Simulation summary

[PBEsol] CdO [Fm-3m]: cell volume per atom = 13.0 Å3/atom [experimental value: volume = 12.94 Å³/atom (diffraction)]